Calculated properties

compound	space group	case	method	remark	result	experimental value
Sm4N2S3	C2/m, monoclinic	-	r2SCAN+rVV10	-	ΔEf -2.20 eV/atom	-
Sc3RuC4	C2/m	-	PBE	-	D_calc 5.07 g/cm3; formation energy ΔEcp relative to the most competing phases -98 meV atom⁻¹; crystal binding energy relative to isolated atoms 6.80 eV/atom; electronic DOS g(EF) 0.27 per eV per atom	-
cristobalite-type BAsO4	-	-	r²SCAN	-	incompressibility 58 GPa	bulk modulus = 49 GPa (powder, high-pressure X-ray diffraction)
ordered Cd0.5Zn0.5GeO3	P-3, trigonal	-	HSE06	-	calculated bandgap energy 3.62 eV	-
cubic K3Bi	-	at a pressure of 1.5 GPa	PBEsol	without LO-TO splitting	highest Γ-point phonon frequency 124 cm-1	-
Cr3SBr7	P3m1	-	r2SCAN with spin-orbit coupling in second variation	-	orbital magnetic moment of the most magnetic atom (r2SCAN) 0.007 μB	-
HfGeS	P4/nmm, tetragonal	-	PBEsol	-	V/N 16.9 Å³ per atom	volume = 17.25 Å³/atom (diffraction)
WSb2O7	Pc, monoclinic	-	at 0 K, r2SCAN	-	maximum clamped Pockels coefficient r^S 17.94 pm/V; constant-strain EO figure of merit n³r in the most favorable direction 218.1 pm/V; maximum clamped n³r/ε (ε along the applied field) 9.30 pm/V	-